First-principles data

antiperovskite MgCNi3, pressure: 12 GPa / PET-OMAD-S (machine-learned potential) / average volume per atom: 10.1 Å³/atom
Ru3Pd [Pm-3m] / PBEsol / average volume per atom: 13.6 Å³/atom
CoSn(BO3)2 [R-3] / r2SCAN+U / average volume per atom: 9.7 Å³/atom
alpha-Li3AlH6 / r2SCAN / average volume per atom: 8.7 Å³/atom; vs lab value: volume = 8.94 Å³/atom (diffraction)
ordered CsK2Sb0.5P0.5 [P4/mmm, tetragonal] / r2SCAN+rVV10 / average volume per atom: 35.8 Å³/atom
LaP [P63/mmc] / MACE-MPA-0 (machine-learned potential) / average volume per atom: 28.3 Å³/atom; vs lab value: LaP (Fm-3m): volume = 27.18 Å³/atom (diffraction)
Cs2Nb3Sn5Br [R-3m] / r2SCAN / average volume per atom: 35.6 Å³/atom
ThCu2P2 [P-3m1, trigonal] / r2SCAN+rVV10 / average volume per atom: 17.9 Å³/atom; vs lab value: volume = 18.18 Å³/atom (diffraction)
half-Heusler LiGaSi / PBEsol+D3 / average volume per atom: 16.5 Å³/atom; vs lab value: volume = 18.83 Å³/atom (diffraction)
SiCl2 [Pnma, orthorhombic] / r2SCAN+rVV10 / average volume per atom: 28.2 Å³/atom; vs lab value: SiCl2 (C2/c): volume = 30.35 Å³/atom (293 K, diffraction)
Mo2AsB [P-6m2, hexagonal] / PBEsol+SOC / average volume per atom: 13.3 Å³/atom
La2YTaO7 [Cmmm, orthorhombic] / r2SCAN / average volume per atom: 14.7 Å³/atom